Computed values

Task: estimate the DFT (r2SCAN) result for CrV$_{2}$BC$_{2}$ (Cmcm, No. 63).
Answer: V/N 9.0 Å³/atom

Task: estimate the GFN1-xTB (tight binding) result for zinc blende AlAs (biaxial ε$_{∥}$ = -1.6%, (110) plane).
Answer: V/N 21.3 Å³/atom
Experimentally, unstrained AlAs (F-43m) has a volume of 22.67 Å³/atom (diffraction).

Task: estimate the vdW-DF-cx result for tetragonal rutile SnO$_{2}$ (pressure: 1.5 GPa).
Answer: V/N 12.6 Å³/atom
Experiment gives SnO2 (P42/mnm) at ambient pressure a volume of 11.92 Å³/atom (diffraction).

Q: What does r2SCAN+rVV10 give for FeO2H (P2/c)?
A: The V/N is 8.9 Å³/atom.
Experiment gives FeO2H (Cmc21) a volume of 9.32 Å³/atom (diffraction).

Q: What does DFT (r2SCAN) give for NaGeBrF2 (P21/m)?
A: The V/N is 22.4 Å³/atom.

Q: What does DFT (PBEsol) give for Cu$_{2}$LaSi$_{2}$ (I4/mmm, No. 139)?
A: The V/N is 16.6 Å³/atom.

Task: estimate the DFT (r2SCAN) result for AlBAs2 (P-4m2) (-1% biaxial strain in the (001) plane).
Answer: V/N 17.9 Å³/atom

Task: estimate the DFT (PBE) result for RuCuBaAs$_{2}$ (I$\bar{4}$m2, No. 119) (biaxial ε$_{∥}$ = +1%, (001) plane).
Answer: V/N 21.9 Å³/atom